Calculated properties

Within PBEsol, AlBP2 (space group P-4m2, No. 115) is found to have a density of 2.641 g/cm3, an average nearest-neighbor distance of 2.110 angstrom, a unit-cell parameter a of 3.469 angstrom, a lattice parameter c of 5.212 angstrom and an avg. NN distance at the P site (4 neighbors) of 2.177 angstrom. UVN2 (space group Pnma, No. 62) was studied in r²SCAN, where its volume equals 11.5 Å3/atom. Measurements on UVN2 (Pnma) find a volume of 11.57 Å³/atom (diffraction). Within r²SCAN, the (100) surface of LaTaO4 (space group I-4m2) (6.0 Å film) is found to have a surface electron affinity (EA) of 3.11 eV. bismuth telluride (space group R-3m, No. 166) was studied in GW (G0W0@PBE), where its calculated energy gap equals 0.48 eV. Experiment gives it a band gap of 0.15 eV (rhombohedral tetradymite, spectroscopy). Within PBEsol, barium iron niobate (space group P4/mmm, No. 123) (remark: not the ground state) is found to have a net magnetization of 0.39 Bohr magnetons per atom. AlAsO4 (space group R32) was studied in r2SCAN+rVV10, where its volume equals 17.1 Å3/atom. As measured, AlAsO4 (P3121) has a volume of 13.68 Å³/atom (diffraction). Within PBE, CeRu2Si2 (space group I4/mmm, No. 139) is found to have a highest magnetic moment on any atom of 0.46 Bohr magnetons, a μ0M of 0.00 T, a Fermi-level spin polarization magnitude of 0.0 % and an E(lowest non-FM order) − E(FM) of -3 meV per magnetic atom. Within PBEsol, breithauptite (nickel antimonide) (space group P63/mmc, No. 194) is found to have a N(E) within ~0.4 eV of EF of 0.623 states/eV per atom. LiBeSb (space group P4/nmm, No. 129) was studied in PET-OMAD-S (machine-learned potential), where its bulk modulus K equals 43 GPa. CrV3O8 (space group Cm, No. 8) was studied in r2SCAN+U, where its density equals 4.65 g/cm3, its energy above the lowest-energy combination of other phases equals 25 meV/atom and its DOS(EF) equals 0.03 per eV per atom. K2InBr3 (space group I4/mmm, No. 139) was studied in the Bethe-Salpeter equation (on r2SCAN's bands), where its total oscillator strength density of the lowest-lying bright exciton equals 1.35 per nm³, its exciton singlet–triplet splitting equals 211.6 meV, its polarization-maximized oscillator strength of the lowest bright excitonic transition equals 2.0 per nm³, its lowest singlet exciton binding energy from the Bethe–Salpeter equation equals 0.447 eV, its energy of the first bright exciton relative to the lowest singlet exciton equals 0.000 meV and its E(first non-dark singlet) − E(S1) equals 0.000 meV. Within PET-OMAD-S (machine-learned potential), CaAl2Si2 (space group P-3m1) is found to have a volume of 20.6 Å3/atom. Experimentally, CaAl2Si2 (P-3m1) has a volume of 21.11 Å³/atom (diffraction). cubic strontium titanate was studied in PBEsol, where its average electronic part of the relative permittivity equals 6.357. Measurements on it find an electronic permittivity of 5.1 (cubic perovskite, single crystal, ellipsometry). ZnMn2O4 (space group I41/a) was studied in r2SCAN+U, where its highest magnetic moment on any atom equals 3.33 Bohr magnetons, its μ0M equals 0.00 T and its E(lowest non-FM order) − E(FM) equals -16 meV per magnetic atom. Within PBEsol, ScAg2 (space group I4/mmm, No. 139) is found to have a volume of 18.0 Å3/atom. NaRhO2 (space group R-3m, No. 166) was studied in PBE, where its heat of formation equals -1.12 eV/atom.